Reported measurements

composition, source, volume of the unit cell [Å³]
"Ba(BiO3)2 (P-31m, 9 atoms per cell, powder XRD)", experimental, 155.9
"TbNi3Ga2 (alloy, P6/mmm, Z = 3, X-ray diffraction)", experimental, 271.2
"K3InF6 (Fd-3, Z = 32, diffraction)", experimental, 5555
"CdGa2O4 (spinel, Fd-3m, Z = 8)", experimental, 629.4
"C14H8CuF4N4O4 (P-1, 35 atoms per cell, 293 K, diffraction)", experimental, 386.8
"ErInRh (P-62m, 9 atoms per cell, diffraction)", experimental, 185.3
"C4H3N5 (P21/c, Z = 4, 295 K, diffraction)", experimental, 516.1
"SrTl2 (P63/mmc, 6 atoms per cell, diffraction)", experimental, 183.2
"K2PtCl6 (Fm-3m, Z = 4, 120 K, diffraction)", experimental, 910.2
"CaPtSi (LaIrSi type, P213, 12 atoms per cell)", experimental, 252.4
"ZnH10C4SN2O3 (P212121, Z = 4, 273 K, diffraction)", experimental, 736.5
"KNaV4H4O11 (C2/c, Z = 4, 293 K, diffraction)", experimental, 1070
"Nd2NiB10 (Pbam, 26 atoms per cell, powder X-ray diffraction)", experimental, 262.4
"CaMnSi (P4/nmm, Z = 2, diffraction)", experimental, 124.9
"CsSbP2O8 (P-3, Z = 1, 293 K, diffraction)", experimental, 186
"LiPrGe2 (Pnma, Z = 4, 200 K, diffraction)", experimental, 328.7
"AgGaSe2 (I-42d, Z = 4, powder XRD)", experimental, 387.8
"HoIr2 (C15 Cu2Mg type, Fd-3m, Z = 8)", experimental, 420.2
"BaNd2ZnS5 (I4/mcm, 36 atoms per cell, diffraction)", experimental, 836.6
"ZnCo3N (Pm-3m, Z = 1)", experimental, 53.33
"H7C2I3N2O2 (P21/c, Z = 4, 100 K, diffraction)", experimental, 1021
"Cu3H2C2O8 (P21/c, 30 atoms per cell, diffraction)", experimental, 303.2
"CrB (Cmcm, Z = 4, Guinier-Hägg X-ray diffraction)", experimental, 68.42
"Ca9CrP7O28 (R3c, hexagonal axes, Z = 6, 293 K, diffraction)", experimental, 3430